Researchers measured PH9C2SN4O4 (P-1, 42 atoms per cell, 295 K, diffraction) and found that its conventional cell volume is 434 Å³.

When CdSc (CsCl type, Pm-3m, 2 atoms per cell, 298 K) is measured, the conventional cell volume is 43 Å³.

Researchers measured CuH6Pb4S2O14 (P-1, Z = 1, diffraction) and found that its conventional cell volume is 327 Å³.

Researchers measured H2PbC4O4 (P21/c, Z = 4, 293 K, diffraction) and found that its conventional cell volume is 536 Å³.